Simulation summary

Calculations on monoclinic HfZrTiS6 in Cm, no. 8 (-2.4% axial strain in the [010] direction) with DD-RSH-CAM yield a computed smallest direct gap of 1.393 eV.
Calculations on tetragonal CsCa4As3 in P4/mmm, no. 123 with M08-HX yield a computed smallest direct gap of 3.323 eV.
Calculations on a (1 1 0) slab of tetragonal AlN in P42/mnm, no. 136 (slab thickness = 9.4 Å) with r2SCAN yield a computed smallest direct gap of 2.797 eV. Experiment gives AlN (F-43m) a smallest direct gap of 5.93 eV (film, spectroscopic ellipsometry).
With WC, we obtain for monoclinic CdBr3 in C2, no. 5 a computed smallest direct gap of 2.292 eV.